Calculated properties

Task: estimate the DFT-r2SCAN result for La4AuO7 (space group C2/m, #12).
Answer: states at Fermi level with spin-orbit coupling 0.04 per eV per atom

Q: What does HSE06+BSE give for C10H12N2O4 (space group P-1)?
A: The binding energy of the lowest direct exciton is 1.921 eV, the energy of the lowest bright exciton is 4.292 eV and the refractive index at 589 nm with excitons is 1.816.

Q: What does DFT-HSE06 give for a silicon-on-oxygen substitution in non-crystalline O0.6Y0.4 (averaged over sites) (remark: this method missed its lab check; a learned potential made the glass; often inside a band)?
A: The vertical level above valence band (charge 0 to -1) is 5.43 eV and the vertical level below conduction band (charge 0 to -1) is -0.20 eV.

Task: estimate the DFT-r2SCAN result for Ba4InTaO8 (space group Cmmm, #65).
Answer: elastic constant (C11) 186 GPa, elastic constant (C12) 75.5 GPa, elastic constant (C13) 65.5 GPa, elastic constant (C22) 191 GPa, elastic constant (C23) 76.3 GPa and elastic constant (C33) 186 GPa

Task: estimate the GFN1-xTB (tight binding) result for 2H-tungsten diselenide (+3.38% shear deformation between [11-20] and [1-100]).
Answer: hole mass (harmonic mean over directions) 0.770 m_e, energy relative to the unstrained cell 5.322 meV/atom and shear stress 2.671 GPa
As measured, WSe2 (2H (Bernal-stacked) bilayer, P63/mmc) has a hole mass of 0.38 m_e (few layers, 2 layers, scanning SET compressibility).

Task: estimate the DFT-r2SCAN result for the (001) surface of ZrVW (space group Imma).
Answer: surface energy 2.54 J/m2

Q: What does DFT-PBEsol give for VAu (space group R-3m)?
A: The volume is 15.1 Å³/atom.

Q: What does AM05 give for ZnMoN2 (space group P63/mmc, #194) (biaxial ε∥ = +0.5%, (0001) plane)?
A: The energy relative to the unstrained cell is 0.910 meV/atom and the mean in-plane stress, positive in tension is 3.208 GPa.

Task: estimate the r2SCAN+rVV10 result for nickel phosphorus trisulfide (NiPS3) (space group C2/m, #12).
Answer: energy above hull 0.0 meV/atom, cohesive energy 3.97 eV/atom and density 3.33 g/cm³

Q: What does r2SCAN+rVV10 give for Rh2Al2Bi (space group P3m1, #156)?
A: The energy of formation is -0.89 eV/atom.

Q: What does DFT-r2SCAN give for Al5Ga2P6As (space group R3m, #160) (under 3 GPa pressure)?
A: The volume is 20.1 Å³/atom.

Task: estimate the DFT-r2SCAN result for KSbB2O6 (space group Cc).
Answer: elastic constant (C11) 73.2 GPa, elastic constant (C12) 35.0 GPa, elastic constant (C13) 76.6 GPa, elastic constant (C22) 172 GPa, elastic constant (C23) 20.7 GPa and elastic constant (C33) 117 GPa

Q: What does DFT-r2SCAN give for Ce2USe3S3 (space group P-62m, #189)?
A: The states at Fermi level with spin-orbit coupling is 0.99 per eV per atom.

Task: estimate the r2SCAN+rVV10 result for Fm-3m MgSe(100) on Cmc21 Rb2S3(110).
Answer: work of separation 0.309 J/m², shortest distance across 2.57 Å and interface dipole 1.31 eV

Q: What does r2SCAN+rVV10 give for silicon ditelluride (01-11) on a δ-NbN(100) substrate?
A: The work of separation is 1.37 J/m², the shortest distance across is 2.66 Å and the contact potential is 2.03 eV.

Task: estimate the r2SCAN+U result for BaV13O18 (space group P1).
Answer: electrons per atom (filled shells, Ba 5p) 5.9, band centre from the valence band top (filled shells, Ba 5p) -13.32 eV, electrons per atom (filled shells, V 3d) 3.3, band centre from the valence band top (filled shells, V 3d) -2.44 eV, electrons per atom (filled shells, O 2p) 5.1 and band centre from the valence band top (filled shells, O 2p) -5.23 eV

Q: What does DFT-r2SCAN give for Ba3CaMg2 (space group P4/mmm, #123)?
A: The lattice constant a is 4.359 Å, the lattice constant c is 14.62 Å, the density is 2.993 g/cm³ and the mean distance to the nearest neighbour is 3.849 Å.

Task: estimate the DFT-r2SCAN result for Ca2AgSbS4 (space group Fmm2) (remark: has imaginary modes).
Answer: electronic permittivity 8.03, refractive index 2.83, birefringence 0.260, reflectance below the gap 0.229, electronic polarisability 30.6 Å³ per formula unit and highest polar longitudinal frequency 324 cm-1

Q: What does DFT-r2SCAN give for CeHf7O16 (space group P-1, #2)?
A: The density is 9.55 g/cm³, the energy above competing phases is 33 meV/atom and the cohesive energy is 7.67 eV/atom.

Task: estimate the DFT-r2SCAN result for ZnBe4Te5 (space group R3m, #160) (temperature: 300).
Answer: lattice thermal conductivity in its best direction at 300 K by the Boltzmann equation in r2SCAN 26.92 W/(m K), mean lattice thermal conductivity with one isotope of each element at 300 K by the Boltzmann equation in r2SCAN 27.61 W/(m K), share of the heat-carrying phonons' scattering that is by four-phonon collisions at 300 K by the Boltzmann equation in r2SCAN 11.2 %, free path beyond which half of the heat is carried at 300 K by the Boltzmann equation in r2SCAN 83.1 nm, lattice thermal conductivity along a at 300 K by the Boltzmann equation in r2SCAN 26.92 W/(m K) and lattice thermal conductivity along b at 300 K by the Boltzmann equation in r2SCAN 26.92 W/(m K)

Q: What does DFT-r2SCAN give for LaRhPO (space group P4/nmm)?
A: The energy of formation is -2.27 eV/atom.

Q: What does DFT-HSE06 give for Na2UV2O6 (space group C2/m, #12)?
A: The calculated band gap is 0.97 eV.

Q: What does DFT-r2SCAN give for Ni14RhGa (space group Amm2)?
A: The energy of formation is -0.04 eV/atom.

Task: estimate the DFT-r2SCAN result for ScMg2Zn6 (space group P6/mmm, #191).
Answer: volume 16.7 Å³/atom

Q: What does DFT-r2SCAN give for ScIr on β-Ga2O3(001)?
A: The interface energy is -1.73 J/m².

Q: What does r2SCAN+U give for Na5Co2O5 (space group C2/c)?
A: The electrons per atom (filled shells, Co 3d) is 7.0, the band centre from the valence band top (filled shells, Co 3d) is -3.58 eV, the electrons per atom (filled shells, O 2p) is 5.2 and the band centre from the valence band top (filled shells, O 2p) is -2.30 eV.

Q: What does r2SCAN, at 300 K with vibrations give for phosphorus oxynitride (PON) (space group I41/a, #88)?
A: The volume at 300 K with vibrations by r2SCAN is 16.10 Å³ per atom.

Q: What does OFR2 give for Cs2OsO2F4 (space group C2/m, #12) (+2.4% strain applied along the [001] axis)?
A: The volume is 18.3 Å³/atom.

Q: What does AM05 give for ZrGaNi6 (space group P4/mmm, #123) (remark: doubtful: it includes the strain energy of another functional's geometry)?
A: The energy of formation is -0.39 eV/atom.

Task: estimate the OFR2 result for Pt3AuAl8 (space group Pm-3m, #221).
Answer: density of states within about 0.4 eV of the Fermi level 0.371 states/eV per atom

Task: estimate the DFT-r2SCAN result for Mg2ZnN2 (space group I4/mmm) (at 300 K).
Answer: frequency below which heat is carried in 100 nm grains (50%) 155 cm-1 and frequency below which heat is carried in 100 nm grains (90%) 368 cm-1

Task: estimate the RS-DDH result for zinc peroxide (ZnO2) (space group Pa-3, #205) (biaxial ε∥ = +3%, (001) plane).
Answer: calculated band gap 5.18 eV
As measured, ZnO2 (Pa-3) has a band gap of 4.5 eV (nanostructure, optical measurement).